We ran r²SCAN on PtMnGe [Pnma] and found that its maximum magnetic moment on an individual atom is 4.15 μ_B, its saturation magnetisation μ_0M_s is 0.00 T, its magnitude of the spin polarization at the Fermi level is 0.0 % and its energy of the lowest non-ferromagnetic order relative to the ferromagnetic state is -50 meV per magnetic atom. In the lab, PtMnGe (P-62c) shows a saturation moment per atom of 1.1 μB (powder, 1.8 K, SQUID magnetometry). When Na4FeO3 [Cmc21] is calculated with r²SCAN, the maximum magnetic moment on an individual atom is 3.18 μ_B and the energy of the lowest non-ferromagnetic order relative to the ferromagnetic state is -30 meV per magnetic atom. We ran r2SCAN+rVV10 on VTlF3 [P6_3/mmc] and found that its maximum magnetic moment on an individual atom is 2.13 μ_B, its saturation magnetisation μ_0M_s is 0.00 T and its energy of the lowest non-ferromagnetic order relative to the ferromagnetic state is -147 meV per magnetic atom. We ran r2SCAN+U on RbAgFe2O4 [P6322] and found that its maximum magnetic moment on an individual atom is 3.59 μ_B, its saturation magnetisation μ_0M_s is 0.00 T and its energy of the lowest non-ferromagnetic order relative to the ferromagnetic state is -376 meV per magnetic atom. We ran r²SCAN on Mo2S3O12 [R-3] and found that its maximum magnetic moment on an individual atom is 1.72 μ_B, its saturation magnetisation μ_0M_s is 0.00 T and its energy of the lowest non-ferromagnetic order relative to the ferromagnetic state is -14.1 meV per magnetic atom. We ran r2SCAN+U+rVV10 on VRb2Br6 [I4/mmm] (remark: the magnetic order is undecided) and found that its maximum magnetic moment on an individual atom is 1.08 μ_B, its saturation magnetisation μ_0M_s is 0.04 T and its energy of the lowest non-ferromagnetic order relative to the ferromagnetic state is 0.0 meV per magnetic atom. We ran r2SCAN+U+rVV10 on RuCrBr6 [R3] and found that its maximum magnetic moment on an individual atom is 2.92 μ_B, its saturation magnetisation μ_0M_s is 0.00 T and its energy of the lowest non-ferromagnetic order relative to the ferromagnetic state is -7.2 meV per magnetic atom. We ran r²SCAN on Rb2O7Cl [P2_1/m] (remark: the magnetic order is undecided) and found that its maximum magnetic moment on an individual atom is 0.29 μ_B, its saturation magnetisation μ_0M_s is 0.00 T and its energy of the lowest non-ferromagnetic order relative to the ferromagnetic state is 0.0 meV per magnetic atom. When LiMgMnTe3 [Cm] is calculated with r²SCAN, the maximum magnetic moment on an individual atom is 4.10 μ_B, the saturation magnetisation μ_0M_s is 0.25 T, the magnitude of the spin polarization at the Fermi level is 100 % and the energy of the lowest non-ferromagnetic order relative to the ferromagnetic state is 39 meV per magnetic atom. We ran r²SCAN on Cs4Ag5O10 [P2/m] and found that its maximum magnetic moment on an individual atom is 0.09 μ_B, its saturation magnetisation μ_0M_s is 0.03 T, its magnitude of the spin polarization at the Fermi level is 99 % and its energy of the lowest non-ferromagnetic order relative to the ferromagnetic state is 9 meV per magnetic atom. When V5C2N3 [I4/mmm] is calculated with r²SCAN, the maximum magnetic moment on an individual atom is 1.05 μ_B, the saturation magnetisation μ_0M_s is 0.00 T and the magnitude of the spin polarization at the Fermi level is 0.0 %. We ran r²SCAN on Co2CsO6 [Fd-3m] and found that its maximum magnetic moment on an individual atom is 1.04 μ_B, its saturation magnetisation μ_0M_s is 0.53 T, its magnitude of the spin polarization at the Fermi level is 100 % and its energy of the lowest non-ferromagnetic order relative to the ferromagnetic state is 50 meV per magnetic atom. We ran r²SCAN on PbNi2Ba [P4mm] (remark: the magnetic order is undecided) and found that its maximum magnetic moment on an individual atom is 0.94 μ_B, its saturation magnetisation μ_0M_s is 0.16 T, its magnitude of the spin polarization at the Fermi level is 48 % and its energy of the lowest non-ferromagnetic order relative to the ferromagnetic state is 0.0 meV per magnetic atom. When PdCu3O4 [P4_2/m] is calculated with r²SCAN (remark: the magnetic order is undecided), the maximum magnetic moment on an individual atom is 0.59 μ_B, the saturation magnetisation μ_0M_s is 0.00 T, the magnitude of the spin polarization at the Fermi level is 0.0 % and the energy of the lowest non-ferromagnetic order relative to the ferromagnetic state is -3 meV per magnetic atom. When CuK2Cl3F [Amm2] is calculated with r2SCAN+rVV10, the maximum magnetic moment on an individual atom is 0.59 μ_B, the saturation magnetisation μ_0M_s is 0.00 T and the energy of the lowest non-ferromagnetic order relative to the ferromagnetic state is -10 meV per magnetic atom. When ZnCuCsF6 [Imma] is calculated with GGA-PBE, the maximum magnetic moment on an individual atom is 1.00 μ_B, the saturation magnetisation μ_0M_s is 0.00 T and the energy of the lowest non-ferromagnetic order relative to the ferromagnetic state is -96 meV per magnetic atom.